| Compound | Space group | Case | Theory | Remark | Result | experiment |
|---|---|---|---|---|---|---|
| tetragonal CsPb2Br5 | - | - | r2SCAN+rVV10 | - | n(Cs 5p) per atom summed over filled states 6.0; normalized first moment of the occupied Cs 5p projected density of states about the VBM -6.44 eV; n(Pb 6s) per atom summed over filled states 2.0; normalized first moment of the occupied Pb 6s projected density of states about the VBM -6.32 eV; n(Pb 6p) per atom summed over filled states 1.4; n(Br 4p) per atom summed over filled states 5.5 | - |
| tetragonal Ga2TeS4 | I4/m, no. 87 | bromine on the sulfur site (Br_S), at the defect's most favorable μ limit | r2SCAN+rVV10 with HSE06 band edges | further charges may be stable | formation energy at the VBM for charge state +1 0.45 eV; formation energy at the VBM for charge state 0 1.99 eV; formation energy at the VBM for charge state -1 3.54 eV | - |
| monoclinic HgMgZn2SeTe3 | Pm, no. 6 | - | HSE | - | computed band gap E_g 1.08 eV | - |
| cubic Mn3Co3Si2 | Pn-3m, no. 224 | - | r²SCAN | - | magnetic moment 1.00 μB/atom | - |
| orthorhombic HfBe | Cmcm, no. 63 | - | r²SCAN | - | distance between nearest beryllium atoms 2.23 Å; NN Hf–Be separation 2.65 Å | - |
| Y2Rh3GaGe4 | P-4m2 | - | r²SCAN | - | D_calc 7.88 g/cm3 | - |
| rhombohedral SbN9 | R-3, no. 148 | - | GW (G0W0@PBEsol) | - | computed direct band gap 4.524 eV | - |
| Sc3Rh | Pnma | Ti substituting for Sc (12-fold site), 1 in 24 | HSE | - | mean density of states in a window of roughly ±0.4 eV centred on E_F 0.612 states/eV per atom | - |
| orthorhombic PdTeO4 | Pbcn, no. 60 | - | r2SCAN shifted to the HSE06 gap | - | a-axis refractive index at 589 nm 2.96; n_b(589 nm) 2.26; index of refraction along c at a wavelength of 589 nm 2.37 | - |
| trigonal CsHgAl2I8 | P-3, no. 147 | - | r2SCAN+rVV10 shifted to the HSE06 gap | - | refractive index n (λ → ∞) 2.26; electronic part of the relative permittivity (ε_el) 5.10; n at 589 nm 2.40; birefringence Δn at long wavelengths 0.325; double refraction for 589 nm light 0.148; energy at which direct absorption first reaches 1 per micrometre 0.81 eV | - |
| NaHoSe2 | R-3m | - | r2SCAN+rVV10 shifted to the HSE06 gap | - | ordinary-ray index of refraction at a wavelength of 589 nm 2.55; index of refraction along c at a wavelength of 589 nm 2.38 | - |
| monoclinic Gd2GeO5 | P21/c, no. 14 | neutral oxygen-site vacancy (V_O), in the oxygen-rich limit, 4e position at fractional coordinates 0.39, 0.7, 0.49 | r²SCAN | - | defect formation energy without geometry optimisation 4.35 eV; net moment change 0.0 μ_B | - |
| tetragonal TiV4W3 | P4/mmm, no. 123 | - | r²SCAN | - | Ti-3d N(E_F) per eV per Ti atom 1.06; V-3d N(E_F) per eV per V atom 1.02; W-5d N(E_F) per eV per W atom 0.52 | - |
| monoclinic PbCd2SnSe4 | C2, no. 5 | - | r²SCAN | - | total-energy difference E − E(ordered Pmmm) -25.56 meV atom⁻¹ | - |
| Zn(N3)2 | C2 | holes | HSE06+SOC | - | (S²σ/τ)_max at T = 300 K 6.7 ×10¹⁰ W/(m K² s); (S²σ/τ)_max at T = 600 K 16 ×10¹⁰ W/(m K² s); (S²σ/τ)_max at T = 900 K 19 ×10¹⁰ W/(m K² s) | - |
| monoclinic CaAl2O4 | P21/c, no. 14 | - | Boltzmann equation in r2SCAN | - | off-diagonal share of the lattice thermal conductivity at 300 K from r2SCAN Boltzmann transport 30.57 %; ratio of κ_L in the most conductive direction to that in the least conductive at 300 K (Boltzmann transport, r²SCAN) 1.15; mean relative spectral width of the phonon modes at 300 K from Boltzmann transport theory at the r²SCAN level 2.15 % | - |
| Pd14AuGe | Amm2 | - | r²SCAN | - | Drude plasma frequency 3.34 eV; square root of the mean-square Fermi velocity 2.34 ×10⁵ m/s; ρλ 12.4 ×10⁻¹⁶ Ω m²; lowest Drude plasma frequency 2.69 eV; maximum plasma energy ħω_p 3.68 eV; resistivity–mean free path product along the best axis 10.4 ×10⁻¹⁶ Ω m² | - |
| hexagonal PbTe | P63/mmc, no. 194 | biaxially strained by -1.2% in the (11-20) plane | revTPSS | - | mean atomic volume 34.4 A^3/atom | unstrained PbTe (Fm-3m): volume 33.36 Å³/atom (120 K, diffraction) |
| rhombohedral MgAl2SiO6 | R-3m, no. 166 | - | r²SCAN | - | magnetic moment 0.00 μB/atom | - |
| triclinic Li5PtO4 | P-1, no. 2 | - | r²SCAN | - | magnetic moment 0.00 μB/atom | - |
| rhombohedral ordered Mg0.25Zn0.75Se | R3m, no. 160 | - | GGA-PBEsol | - | mean atomic volume 23.3 A^3/atom | - |
| orthorhombic Zr6Co2Rh | Immm, no. 71 | - | r²SCAN | - | ρ × λ (worst axis) 34.1 ×10⁻¹⁶ Ω m² | - |
| tetragonal CsLiHgTe2 | I-4m2, no. 119 | interstitial tellurium (Te_i) | r2SCAN+rVV10 with HSE06 band edges | - | unpaired-electron count n_unp at a net charge of +2 0.00; unpaired-electron count n_unp at a net charge of +1 1; unpaired-electron count n_unp at a net charge of 0 0.00 | - |
| rhombohedral YZnPO | R-3m, no. 166 | - | r²SCAN | - | average linear CTE at 100 K 5.5 ×10⁻⁶ K⁻¹; average linear CTE at 200 K 9.1 ×10⁻⁶ K⁻¹; average linear CTE at 300 K 10.4 ×10⁻⁶ K⁻¹; average linear CTE at 400 K 10.9 ×10⁻⁶ K⁻¹; average linear CTE at 500 K 11.2 ×10⁻⁶ K⁻¹; average linear CTE at 700 K 11.4 ×10⁻⁶ K⁻¹ | - |
| PtGaSi | R-3m | (01-12) surface | r²SCAN | - | work function Φ 4.80 eV | - |
| hexagonal ZrCoGa | P-62m, no. 189 | - | r²SCAN | - | unsigned quadrupole coupling constant (QCC) of Ga 15.3 MHz; maximum gallium nuclear quadrupole resonance (NQR) frequency 7.78 MHz | - |
| rhombohedral Bi8S3 | R-3m, no. 166 | (01-15) slab | r²SCAN | - | specific surface energy 0.33 J/m2 | - |
| chalcopyrite Ga2AsP | I-42d | P on As's site, in the growth that favours it most | r2SCAN with HSE06 band edges | - | E_form (E_F at midgap) -0.02 eV | - |
| zircon-type HfSiO4 | - | nitrogen–nitrogen defect pair (N_O–N_O) | r²SCAN | the host may rearrange around N_O–N_O(+3) | charge-state transition level (2+/3+) referenced to the VBM 0.79 eV | - |
| C8H24Cl6N2Re | Fm-3m | - | r2SCAN+rVV10 shifted to the HSE06 gap | - | refractive index n (λ → ∞) 1.60; electronic part of the relative permittivity (ε_el) 2.55; n at 589 nm 1.62; Abbe coefficient 30; energy at which direct absorption first reaches 1 per micrometre 4.85 eV; computed absorption onset relative to the band gap 1.55 eV | - |
| cubic WRu2Zn | Fm-3m, no. 225 | - | PBEsol+DMFT | - | largest long-lived d-shell local moment in the paramagnetic state 0.051 μ_B; largest instantaneous d-shell magnetic moment 1.463 μ_B; quasiparticle mass enhancement 1/Z 1.068 | - |
| orthorhombic ZnSiAsP | I212121, no. 24 | oxygen on the arsenic site (O_As), at the defect's most favorable μ limit | r2SCAN with HSE06 band edges | - | E_form (E_F at midgap) 2.23 eV | - |